First-principles data

## C2Re [P6_3/mmc, hexagonal], in the ReB2 lattice
PET-OMAD-S (machine-learned potential) results
lowest zone-center optical phonon frequency (negative if imaginary): -193.1 cm^-1

## Al2GaN3 [I4/mmm]
DFT (PBEsol) results
lowest zone-center optical phonon frequency (negative if imaginary): 202.9 cm^-1
Tr(κ_L)/3 at 300 K: 26.59 W m-1 K-1
in-plane (⊥ c) lattice thermal conductivity at 300 K: 30.34 W m-1 K-1
κ_ph ∥ c at 300 K: 19.10 W m-1 K-1
isotropic average of the lattice thermal conductivity tensor at 300 K in the absence of isotopic disorder: 26.75 W m-1 K-1

## As2Cd2Sr [P-3m1, trigonal]
DFT (PBEsol) results
lowest zone-center optical phonon frequency (negative if imaginary): 61.60 cm^-1
Tr(κ_L)/3 at 300 K: 2.830 W m-1 K-1
in-plane (⊥ c) lattice thermal conductivity at 300 K: 3.122 W m-1 K-1
κ_ph ∥ c at 300 K: 2.246 W m-1 K-1
isotropic average of the lattice thermal conductivity tensor at 300 K in the absence of isotopic disorder: 2.850 W m-1 K-1

## Ta2O5 (tantalum pentoxide) [Pbam, orthorhombic]
DFT (PBE) results
lowest zone-center optical phonon frequency (negative if imaginary): 51.42 cm^-1
mean high-frequency relative permittivity: 3.921
long-wavelength refractive index n_∞ averaged over polarisation directions: 1.980
measured: Ta2O5 (phase not stated): electronic permittivity 4.84 (refractive index squared), refractive index 2.24 (single crystal, at 514.5 nm)

## CHfNZr [P3m1, trigonal]
r2SCAN meta-GGA results
lowest zone-center optical phonon frequency (negative if imaginary): 159.0 cm^-1
basal-plane ρ_e-ph at 300 K: 38.38 μΩ-cm
e-ph resistivity at 300 K (I ∥ c): 19.96 μΩ-cm
e-ph coupling constant: 0.553
mean free path of electrons at 300 K: 5.488 nm

## KVF3 [Pm-3m], on the lattice of KMgF3
r2SCAN meta-GGA results
lowest zone-center optical phonon frequency (negative if imaginary): 151.5 cm^-1

## Al2Ga2Sr [P-3m1, trigonal]
DFT (PBEsol) results
lowest zone-center optical phonon frequency (negative if imaginary): 95.72 cm^-1
basal-plane ρ_e-ph at 300 K: 23.19 μΩ-cm
e-ph resistivity at 300 K (I ∥ c): 36.75 μΩ-cm
e-ph coupling constant: 0.565
mean free path of electrons at 300 K: 6.033 nm

## zinc blende boron nitride, -4.5% biaxial strain parallel to (001)
PBE+D3(BJ) results
lowest zone-center optical phonon frequency (negative if imaginary): 1115 cm^-1

## AsH6Li [R-3, rhombohedral]
DFT (PBEsol) results
lowest zone-center optical phonon frequency (negative if imaginary): 233.1 cm^-1

## SeTeZn2 [P-4m2, tetragonal], under 2 GPa pressure
DFT (PBEsol) results
lowest zone-center optical phonon frequency (negative if imaginary): 55.94 cm^-1
Tr(κ_L)/3 at 300 K: 13.14 W m-1 K-1
in-plane (⊥ c) lattice thermal conductivity at 300 K: 13.58 W m-1 K-1
κ_ph ∥ c at 300 K: 12.28 W m-1 K-1
isotropic average of the lattice thermal conductivity tensor at 300 K in the absence of isotopic disorder: 13.70 W m-1 K-1

## CIr2S [P6_3/mmc, hexagonal]
DFT (PBEsol) results
lowest zone-center optical phonon frequency (negative if imaginary): -269.3 cm^-1

## SnS2 (tin disulfide) [I-42d, tetragonal]
DFT (PBEsol) results
lowest zone-center optical phonon frequency (negative if imaginary): 63.63 cm^-1
Tr(κ_L)/3 at 300 K: 1.266 W m-1 K-1
in-plane (⊥ c) lattice thermal conductivity at 300 K: 0.998 W m-1 K-1
κ_ph ∥ c at 300 K: 1.804 W m-1 K-1
isotropic average of the lattice thermal conductivity tensor at 300 K in the absence of isotopic disorder: 1.279 W m-1 K-1
measured: SnS2 (P-3m1): thermal conductivity 3.45 W/(m K) (nanostructure, 16 nm, in the basal plane, 295 K, microfabricated thermoelectric measurement platform)

## BMg2Ni3 [R-3m, rhombohedral]
DFT (PBEsol) results
lowest zone-center optical phonon frequency (negative if imaginary): 125.5 cm^-1
basal-plane ρ_e-ph at 300 K: 41.79 μΩ-cm
e-ph resistivity at 300 K (I ∥ c): 13.73 μΩ-cm
e-ph coupling constant: 0.416
mean free path of electrons at 300 K: 6.074 nm

## AgAsO2 [C2]
DFT (PBEsol) results
lowest zone-center optical phonon frequency (negative if imaginary): 51.25 cm^-1
mean high-frequency relative permittivity: 4.637
long-wavelength refractive index n_∞ averaged over polarisation directions: 2.153

## As3GaIn2 [Imm2, orthorhombic], +6.75% [001]/[100] shear strain
DFT (PBE) results
lowest zone-center optical phonon frequency (negative if imaginary): 51.12 cm^-1

## C2NTaTi2 [P-3m1, trigonal]
r2SCAN meta-GGA results
lowest zone-center optical phonon frequency (negative if imaginary): 146.0 cm^-1
basal-plane ρ_e-ph at 300 K: 16.88 μΩ-cm
e-ph resistivity at 300 K (I ∥ c): 20.44 μΩ-cm
e-ph coupling constant: 0.591
mean free path of electrons at 300 K: 5.202 nm

## AlBP2 [R3m, rhombohedral], uniaxial [11-20] strain of -2%
DFT (PBEsol) results
lowest zone-center optical phonon frequency (negative if imaginary): 125.3 cm^-1

## Mg3Sb2 (magnesium antimonide) [P-3m1, trigonal], ε = -1.5% along [11-20], all other strain components zero
r2SCAN meta-GGA results
lowest zone-center optical phonon frequency (negative if imaginary): 78.94 cm^-1

## Mo3Ti [Cmmm, orthorhombic]
EAM (force field) results
lowest zone-center optical phonon frequency (negative if imaginary): 102.5 cm^-1

## C2HfSi [R3m, rhombohedral]
DFT (PBEsol) results
lowest zone-center optical phonon frequency (negative if imaginary): 124.0 cm^-1

## α-zirconium, under 6 GPa pressure
EAM (force field) results
lowest zone-center optical phonon frequency (negative if imaginary): 75.04 cm^-1

## α-boron [R-3m, rhombohedral], -0.8% biaxial strain parallel to (10-10)
DFT (PBEsol) results
lowest zone-center optical phonon frequency (negative if imaginary): 488.7 cm^-1
Tr(κ_L)/3 at 300 K: 118.4 W m-1 K-1
in-plane (⊥ c) lattice thermal conductivity at 300 K: 92.74 W m-1 K-1
κ_ph ∥ c at 300 K: 169.8 W m-1 K-1
isotropic average of the lattice thermal conductivity tensor at 300 K in the absence of isotopic disorder: 138.4 W m-1 K-1
measured: unstrained B (β, R-3m): thermal conductivity 0.27 W/(cm K) (single crystal, 290 K, averaged over crystal directions); unstrained B (β-B, R-3m): thermal conductivity 27 W/(m K); unstrained B (β-rhombohedral, R-3m): thermal conductivity 27.4 W/(m K) (298 K)

## AgW2 [P-3m1, trigonal]
PET-OMat-S (machine-learned potential) results
lowest zone-center optical phonon frequency (negative if imaginary): 66.13 cm^-1

## alpha-Ti [P63/mmc], +0.8% biaxial strain in the (0001) plane
MEAM (force field) results
lowest zone-center optical phonon frequency (negative if imaginary): 172.6 cm^-1

## AlB2N2P [P3m1, trigonal], +0.75% biaxial strain parallel to (0001)
DFT (PBEsol) results
lowest zone-center optical phonon frequency (negative if imaginary): 160.0 cm^-1

## wurtzite zinc telluride [P6_3mc, hexagonal], uniaxial [0001] strain of +2.4%
DFT (PBEsol) results
lowest zone-center optical phonon frequency (negative if imaginary): 41.97 cm^-1
Tr(κ_L)/3 at 300 K: 16.53 W m-1 K-1
in-plane (⊥ c) lattice thermal conductivity at 300 K: 16.78 W m-1 K-1
κ_ph ∥ c at 300 K: 16.03 W m-1 K-1
isotropic average of the lattice thermal conductivity tensor at 300 K in the absence of isotopic disorder: 17.13 W m-1 K-1
measured: unstrained ZnTe (F-43m): thermal conductivity 18 W/(m K) (300 K, lattice part); unstrained ZnTe (cubic, F-43m): thermal conductivity 0.18 W/(cm K) (300 K)

## rock-salt LaS [Fm-3m], -2.4% biaxial strain in the (001) plane, other dimensions held
DFT (PBEsol) results
lowest zone-center optical phonon frequency (negative if imaginary): 267.6 cm^-1
basal-plane ρ_e-ph at 300 K: 11.82 μΩ-cm
e-ph resistivity at 300 K (I ∥ c): 14.09 μΩ-cm
e-ph coupling constant: 0.357
mean free path of electrons at 300 K: 9.106 nm
measured: unstrained LaS (Fm-3m): resistivity 25 μΩ cm (295 K); unstrained LaS (cubic, Fm-3m): resistivity 25 μΩ cm

## CN2Zr3 [I4/mmm, tetragonal]
r2SCAN meta-GGA results
lowest zone-center optical phonon frequency (negative if imaginary): 175.8 cm^-1

## AlN2Sc [P-4m2, tetragonal], in the GaAlN2 lattice
DFT (PBEsol) results
lowest zone-center optical phonon frequency (negative if imaginary): 263.5 cm^-1
mean high-frequency relative permittivity: 5.967
long-wavelength refractive index n_∞ averaged over polarisation directions: 2.443
birefringence n_∥ − n_⊥ relative to the optic axis: 0.042

## Al2AsGaSb2 [I-4m2, tetragonal]
DFT (PBEsol) results
lowest zone-center optical phonon frequency (negative if imaginary): 54.75 cm^-1
Tr(κ_L)/3 at 300 K: 20.52 W m-1 K-1
in-plane (⊥ c) lattice thermal conductivity at 300 K: 23.67 W m-1 K-1
isotropic average of the lattice thermal conductivity tensor at 300 K in the absence of isotopic disorder: 20.86 W m-1 K-1

## rutile tin dioxide
DFT (PBEsol) results
lowest zone-center optical phonon frequency (negative if imaginary): 101.8 cm^-1
Tr(κ_L)/3 at 300 K: 36.23 W m-1 K-1
in-plane (⊥ c) lattice thermal conductivity at 300 K: 30.31 W m-1 K-1
κ_ph ∥ c at 300 K: 48.06 W m-1 K-1
isotropic average of the lattice thermal conductivity tensor at 300 K in the absence of isotopic disorder: 38.13 W m-1 K-1
measured: thermal conductivity 0.295 W/(cm K) (ceramic, 338.2 K, 98 wt% SnO2, bulk density 6.5 g/cm3), thermal conductivity 55 W/(m K) (rutile, in the basal plane), thermal conductivity 98 W/(m K) (along c, 300 K)

## tetragonal lanthanum dicarbide [I4/mmm, tetragonal], under 12 GPa pressure
DFT (PBEsol) results
lowest zone-center optical phonon frequency (negative if imaginary): 338.6 cm^-1